DFT results

SrMnF₅ (C2/c) by r²SCAN+U -> isochoric molar heat capacity at 50 K 37.1 J/(mol K), isochoric molar heat capacity at 100 K 81.9 J/(mol K), isochoric molar heat capacity at 200 K 129.5 J/(mol K), isochoric molar heat capacity at 298 K 149.8 J/(mol K), isochoric molar heat capacity at 600 K 167.3 J/(mol K), isochoric molar heat capacity at 1000 K 172.2 J/(mol K)
CaLa₃Y₂Se₆ (C2/m) by r²SCAN+rVV10 -> energy above the ground-state hull 17 meV/atom, cohesive energy (E_coh) 5.51 eV atom⁻¹, DOS(E_F) 0.46 per eV per atom, bare electronic specific heat coefficient γ 13.0 mJ/(mol K²), ρ_calc 5.88 g/cm³
MnTi3S8 (R-3m) by r²SCAN+rVV10 -> energy above the ground-state hull 29 meV/atom, cohesive energy (E_coh) 4.88 eV atom⁻¹, DOS(E_F) 0.02 per eV per atom, bare electronic specific heat coefficient γ 0.6 mJ/(mol K²), ρ_calc 3.22 g/cm³
Ca₈SnBi₅ (I4̄) by r²SCAN+rVV10 -> energy above the ground-state hull 45 meV/atom, cohesive energy (E_coh) 3.38 eV atom⁻¹, DOS(E_F) 0.12 per eV per atom, bare electronic specific heat coefficient γ 4.1 mJ/(mol K²), ρ_calc 5.57 g/cm³, energy of formation including the spin-orbit interaction -0.956 eV atom⁻¹
Nb₈Rh (I4/mmm) by PBEsol+DMFT -> electronic heat capacity coefficient 20.412 mJ/(mol K²)
Eu₄Sb₂O (I4/mmm) by r²SCAN+rVV10 -> energy above the ground-state hull 0.0 meV/atom, cohesive energy (E_coh) 4.42 eV atom⁻¹, DOS(E_F) 0.08 per eV per atom, bare electronic specific heat coefficient γ 1.26 mJ/(mol K²), ρ_calc 7.35 g/cm³, energy of formation including the spin-orbit interaction -1.847 eV atom⁻¹
Rh₄SnGe₃ (Pm) by DFT (r2SCAN) -> energy above the ground-state hull 46 meV/atom, cohesive energy (E_coh) 5.09 eV atom⁻¹, DOS(E_F) 0.48 per eV per atom, bare electronic specific heat coefficient γ 9.12 mJ/(mol K²), ρ_calc 9.66 g/cm³, energy of formation including the spin-orbit interaction -0.506 eV atom⁻¹
HfC (P6₃/mmc) by r²SCAN, harmonic -> band-edge frequency ratio f_upper/f_lower of the first phononic bandgap calculated with r2SCAN (1 if no gap exists) 1.44, E_ZPE (r2SCAN) 66.5 meV/atom, phonon entropy at 298 K calculated with r2SCAN 40.0 J/(mol K); vs experimental value: HfC (Fm-3m): standard entropy = 40.1 J/(mol K) (298 K)
GdCoPb5 (P4/mmm), +1% biaxial strain in the (001) plane by PBEsol+DMFT -> electronic heat capacity coefficient 18.620 mJ/(mol K²)
YCr₂Si₂ (I4/mmm) by PBEsol+DMFT -> electronic heat capacity coefficient 48.410 mJ/(mol K²)
BaRhN (P4₂/mmc) by DFT (r2SCAN) -> energy above the ground-state hull 32 meV/atom, cohesive energy (E_coh) 4.67 eV atom⁻¹, DOS(E_F) 0.35 per eV per atom, bare electronic specific heat coefficient γ 2.49 mJ/(mol K²), ρ_calc 6.83 g/cm³
MnGe (P2₁3), at 10 GPa by PBEsol+DMFT -> electronic heat capacity coefficient 18.730 mJ/(mol K²); vs experimental value: MnGe (P213) at ambient pressure: Sommerfeld coefficient = 16 mJ/(mol K²)
Zr₆Rh₇Ga₁₆ (Fm3̄m) by DFT (r2SCAN) -> energy above the ground-state hull 40 meV/atom, cohesive energy (E_coh) 4.77 eV atom⁻¹, DOS(E_F) 0.56 per eV per atom, bare electronic specific heat coefficient γ 38.3 mJ/(mol K²), ρ_calc 8.50 g/cm³
Ba₃CaMo₂O₉ (C2) by r²SCAN+U -> isochoric molar heat capacity at 50 K 74 J/(mol K), isochoric molar heat capacity at 100 K 159 J/(mol K), isochoric molar heat capacity at 200 K 260 J/(mol K), isochoric molar heat capacity at 298 K 306 J/(mol K), isochoric molar heat capacity at 600 K 352 J/(mol K), isochoric molar heat capacity at 1000 K 366 J/(mol K)
Sc₃PdO (I4/mcm) by DFT (r2SCAN) -> energy above the ground-state hull 0.0 meV/atom, cohesive energy (E_coh) 5.52 eV atom⁻¹, DOS(E_F) 0.84 per eV per atom, bare electronic specific heat coefficient γ 9.85 mJ/(mol K²), ρ_calc 5.22 g/cm³
AcIrAsO (P4/nmm) by DFT (r2SCAN) -> energy above the ground-state hull 0.0 meV/atom, cohesive energy (E_coh) 6.10 eV atom⁻¹, DOS(E_F) 0.30 per eV per atom, bare electronic specific heat coefficient γ 2.80 mJ/(mol K²), ρ_calc 10.92 g/cm³, energy of formation including the spin-orbit interaction -1.997 eV atom⁻¹